compound  symmetry  case  theory  remark  result  experiment
P3 S4 Se1 Y8  #166  -  r²SCAN  -  ρλ along the worst axis 20.0 ×10⁻¹⁶ Ω m²  -
U4Ni11Ga20  C2/m  -  r²SCAN  -  Ni–Ga nearest-neighbor distance 2.39 Å; U–Ga nearest-neighbor distance 2.91 Å  -
C22H15ClN2  P-1  -  r2SCAN+rVV10  -  electron effective mass along an axis tilted 4 degrees from [111] 6.6 m_e; electron effective mass along an axis tilted 10 degrees from [1−10] 17 m_e  -
Cu4 Se4 Zr1  #121  -  r²SCAN  signs depend on the cell's orientation  e14 -0.01 C/m²; e36 -0.10 C/m²  -
thenardite (Na2SO4)  #70  -  r²SCAN  -  bulk modulus K 48 GPa  bulk modulus 43.4 GPa (thenardite, single crystal, 298 K, adiabatic)
Y1 Zr3  #59  -  r²SCAN  -  rigidity modulus 40.7 GPa; Young's modulus (Y) 104 GPa; Poisson ratio 0.27; crystal density 5.94 g/cm^3; bulk modulus (K) 76.5 GPa; universal anisotropic index 0.05  -
F1 Rb3 Te1  #221  -  r2SCAN+rVV10  -  energy separation ΔE to the next valence band 0.00 eV  -
CaTi2SnO6  Amm2  -  r²SCAN  -  rate of change of the band gap with pressure -44.9 meV/GPa; calculated volumetric deformation potential of the energy gap 3.64 eV; calculated a_V (lowest direct gap) 3.64 eV; bulk modulus (K) 81.1 GPa  -
Ba3 Ca1 Cu6 La2 O13  #8  -  r²SCAN  -  T_N 230 K; T_MFA 405 K; Curie–Weiss temperature -288 K  -
Ag5 La3 Zn6  #71  -  r²SCAN  -  intraband plasma frequency 3.49 eV; r.m.s. Fermi speed 4.47 ×10⁵ m/s; product of resistivity and mean free path 19.7 ×10⁻¹⁶ Ω m²; lowest plasma frequency ω_p 3.03 eV; maximum plasma frequency 4.25 eV; ρλ product along the best axis 14.0 ×10⁻¹⁶ Ω m²  -
N2 O1 Ta1 Y1  #1  -  r²SCAN  -  convex hull distance ΔE_hull 3 meV/atom; cohesive energy 7.14 eV/atom; crystal density 8.43 g/cm^3; formation energy per atom including spin-orbit coupling -2.243 eV/atom  -
cotunnite-type SnCl2  Pnma  -  LDA  -  min. optical phonon freq. at Γ (imag. as negative) 27.71 cm-1  -
F3 Ir1  #167  hydrogen interstitial  HSE06  -  (-1/+1) level relative to the valence band maximum 1.63 eV; (-1/+1) level's depth below the conduction band minimum 1.59 eV  -
CaLa2VO6  P21/c  -  r2SCAN+U  -  electron effective mass m_n* (density of states) 1.8 m_e; effective density of states at the conduction band edge at 300 K 6e+19 cm⁻³; energy of the next same-spin conduction band above the lowest conduction band 0.00 eV; separation between the spin-up and spin-down conduction band minima 0.67 eV; effective mass of holes 6.6 m_e; valence-band density-of-states effective mass 4.7 m_e  -
Cu5Au4Al  P-1  (10-2) surface  r²SCAN  -  γ_surf 1.1 J/m^2  -
Ag1 Au2 In2 Ni1  #5  -  PET-OMat-S (machine-learned potential)  -  cell volume per atom 19 A^3/atom  -
Ca2CuSi  Fm-3m  -  PET-OMAD-S (machine-learned potential)  -  isotropic aggregate V_P 4.863 km s⁻¹; transverse elastic wave velocity in the polycrystal 2.581 km s⁻¹; Debye temperature from elastic wave velocities 308.8 K  -
Ba2 Cu1 Ga7  #35  cadmium-on-gallium substitution (site 2 of 5), substituted fraction x = 1/21  HSE06  doubtful  density of electronic states g(E) within roughly 0.4 eV on either side of the Fermi level 0.303 states/eV per atom  -
As1 Bi1 Ni1  #31  -  r²SCAN  -  arsenic 4s occupation number per atom 1.8; E_F-referenced center of mass of the occupied As 4s partial DOS -11.06 eV; arsenic 4p occupation number per atom 3.6; E_F-referenced center of mass of the occupied As 4p partial DOS -3.41 eV  -
BaSrPtO3  C2/m  -  r²SCAN  -  electron effective mass m_n* (density of states) 2.2 m_e; effective density of states at the conduction band edge at 300 K 8.1e+19 cm⁻³; CB1–CB2 separation 0.07 eV; effective mass of holes 2.0 m_e; valence-band density-of-states effective mass 3.9 m_e; N_V (300 K) 2e+20 cm⁻³  -
F-43m ScPdSb(110) on Fm-3m BaF2(110)  -  -  r2SCAN+rVV10  -  W_sep 1.07 J/m^2; minimum interfacial distance 2.02 Å; interface dipole barrier 1.82 eV  -
CaLaPdCu  Amm2  -  PBEsol  -  min. optical phonon freq. at Γ (imag. as negative) 91.97 cm-1  -
Ba3Mn2O8  R-3m  pH: 7  a Pourbaix diagram (r2SCAN, with tabulated energies of ions and oxides)  -  Gibbs free energy relative to the stable Pourbaix phases at 1.23 V and pH 7 0.22 eV/atom; mole fraction of constituent elements other than O and H leached or evolved as gas at 1.23 V, pH 7 55 %; PBR based on oxygen-containing solid products (pH 7, 1.23 V) 0.3  -
C2 S1 Se1 Ti4  #187  -  r²SCAN  -  3d-projected local density of states at the Fermi level per eV per titanium atom 0.46; 2p-projected local density of states at the Fermi level per eV per carbon atom 0.023; 4p-projected local density of states at the Fermi level per eV per selenium atom 0.032; 3p-projected local density of states at the Fermi level per eV per sulfur atom 0.024  -